Simulation summary

rhombohedral B₆P (R3̄m, no. 166), (0001) plane strained biaxially by +2.4% by vdW-DF-C09 (remark: doubtful) => harmonic average of the effective mass of holes over crystal directions 0.723 m_0
cubic LaSb₃ (Pm3̄m, no. 221) by DFT-PBE => mean atomic volume 28.4 A^3/atom
rhombohedral TlLuSe₂ (R3̄m, no. 166), compare: mixture by DFT-PBEsol => electronic band gap from the PBE functional revised for solids (PBEsol) 0.81 eV
tetragonal CaPd₂P₂ (I4/mmm, no. 139) by r2SCAN+rVV10 => E_form -0.93 eV per atom
Bi2InAlSe6 (R3m) by r2SCAN+rVV10 => net magnetization 0.00 Bohr magnetons per atom
hexagonal Ti₂InGe (P6₃/mmc, no. 194) by DFT-PBEsol => single-crystal elastic constant C33 150.4 GPa, single-crystal elastic constant C44 81.27 GPa, VRH Poisson's ratio 0.289, isotropic aggregate V_P 5.025 km s⁻¹, S-wave velocity of the polycrystalline material 2.738 km s⁻¹, θ_D from elastic constants 341.7 K
TiWIrAl (F-43m) by DFT-r2SCAN => lowest optical phonon frequency at Γ (imaginary shown as negative) 121.9 cm⁻¹, electron-phonon coupling strength λ 0.736, electron mean free path λ (300 K) 2.427 nm
Sc4InN5 (C2/m), (100) surface, 13.8 Å film by MACE-MPA-0 (machine-learned potential) => γ_surf 2.75 J/m2
rock-salt MgSe (Fm-3m), -1.5% uniaxial strain along [110] by DFT-PBEsol => harmonic average of the effective mass of holes over crystal directions 0.342 m_0, Hill-averaged shear modulus G_H 45.36 GPa, VRH Young's modulus 111.1 GPa, ΔE vs. the undeformed cell 1.619 meV/atom, uniaxial stress (+ tensile, − compressive) -1.725 GPa
Mo2B (I4/m) by time-dependent LDA => TDDFT principal electron energy-loss peak position 25.2 eV
NaTl-type LiZn (Fd3̄m, no. 227) by DFT-r2SCAN => mean atomic volume 14.2 A^3/atom; vs measured: volume = 15.14 Å³/atom (diffraction)
rhombohedral MgTl (R3̄m, no. 166) by DFT-r2SCAN => density 7.39 g cm⁻³, signed distance to the hull of all other phases (positive above) 75 meV/atom, atomization energy per atom 1.87 eV per atom, electronic density of states at the Fermi level N(E_F) 0.40 per eV per atom
wurtzite ZnS (P63mc), +1.6% uniaxial strain along [0001] by DFT-PBEsol => Hill-averaged shear modulus G_H 34.18 GPa, VRH Young's modulus 89.25 GPa, single-crystal elastic constant C11 125.2 GPa, single-crystal elastic constant C12 58.09 GPa, single-crystal elastic constant C13 43.22 GPa; vs measured: unstrained ZnS (P63mc): shear modulus = 33.3 GPa (single crystal), Young's modulus = 87.3 GPa (single crystal), C11 = 131.2 GPa, C12 = 60 GPa (single crystal, ultrasonic), C13 = 46 GPa (single crystal, ultrasonic)
orthorhombic SO₂ (Aea2, no. 41) by r2SCAN+rVV10 => density 2.09 g cm⁻³, signed distance to the hull of all other phases (positive above) -32 meV/atom, atomization energy per atom 3.99 eV per atom; vs measured: SO2 (phase not stated): density = 1.928 g/cm³ (82 K)
T1-phase NaNbO₃ by DFT-PBE => calculated E_g 1.79 eV; vs measured: NaNbO3 (Pbcm): band gap = 3.48 eV
Li2Ba6Cd2S9 (P3m1) by r2SCAN+rVV10 => net magnetization 0.00 Bohr magnetons per atom